At the r2SCAN+U level, PaZrMoO6 [P-31c] shows a total magnetic moment per atom of 0.0 μB per atom.

According to LDA, MgPt2Ni [P4/mmm] (spins alternating (001) planes) has a total magnetic moment per atom of 0.0 μB per atom.

At the HSE06 level, orthorhombic chromium ditelluride (CrTe2) [Pnnm] ((001) biaxial strain, ε = +1%) (remark: not the ground state) shows a total magnetic moment per atom of 0.0 μB per atom. As measured, unstrained CrTe2 (P-3m1) has a saturation moment per atom of 0.5667 μB.

According to LDA, triclinic manganese chromium selenide (MnCr2Se4) [P-1] has a total magnetic moment per atom of 0.0 μB per atom.

According to r2SCAN, tetragonal intermetallic YbZr2Ru3 [P4/mmm] has a total magnetic moment per atom of 0.0 μB per atom.

According to r2SCAN+U, monoclinic calcium molybdenum fluoride (CaMoF5) [P2_1/c] has a total magnetic moment per atom of 0.4 μB per atom.

According to LDA, hexagonal manganese germanium nitride (MnGeN2) [P6_3/mmc] has a total magnetic moment per atom of 0.4 μB per atom.

At the HSE06+D3 level, As4Se3S3 [Pmc21] shows a total magnetic moment per atom of 0.0 μB per atom.

At the r2SCAN+U level, orthorhombic zinc manganese oxide (ZnMnO2) [Pna2_1] shows a total magnetic moment per atom of 0.0 μB per atom.

According to r2SCAN+rVV10, La8PdAs3Te4 [R-3m] has a total magnetic moment per atom of 0.1 μB per atom.

According to optPBE-vdW, rhombohedral sodium samarium selenide (NaSmSe2) [R-3m] has a total magnetic moment per atom of 1.2 μB per atom.

According to r2SCAN+rVV10, monoclinic gallium tantalum fluoride (GaTaF6) [P2/c] has a total magnetic moment per atom of 0.0 μB per atom.

According to HSE06, the (100) surface of Sc4FeRh3 [I4/mmm] (6.7 Å film) has a total magnetic moment per atom of 0.2 μB per atom.

At the PBEsol+U+SOC level, trigonal KCrS2O8 [P-3] shows a total magnetic moment per atom of 0.2 μB per atom. In the lab, it shows a saturation moment per atom of 0.25 μB (powder, 1.8 K, magnetisation against field).

According to HSE06, tetragonal intermetallic Tb2Ni2Sn [P4/mbm] has a total magnetic moment per atom of 2.5 μB per atom.

According to r2SCAN+rVV10, tetragonal copper zinc bromide (CuZnBr4) [I-4] has a total magnetic moment per atom of 0.2 μB per atom.

At the MS-PBEl level, a slab model of the (100) surface of manganese aluminum (MnAl) (~8 Å thick, indexed on the ordered crystal's axes, outermost Al replaced by Sn) shows a total magnetic moment per atom of 1.3 μB per atom.

At the r2SCAN level, hexagonal La10Ge3P3 [P-62m] shows a total magnetic moment per atom of 0.0 μB per atom.

At the LDA level, trigonal WV2S2Se4 [P3m1] shows a total magnetic moment per atom of 0.2 μB per atom.

At the AM05+SOC level, cubic intermetallic TaTiFe4 [F-43m] shows a total magnetic moment per atom of 1.0 μB per atom.

According to LAK, cubic BFN (Ba2FeNbO6) [Fm-3m] has a total magnetic moment per atom of 0.5 μB per atom.

According to r2SCAN+rVV10, 2H-niobium disulphide has a total magnetic moment per atom of 0.0 μB per atom.

At the r2SCAN+rVV10 level, trigonal cobalt thorium iodide (CoThI) [P-3m1] shows a total magnetic moment per atom of 0.0 μB per atom.

At the r2SCAN level, CrCo2GaC [P4/mmm] shows a total magnetic moment per atom of 0.7 μB per atom.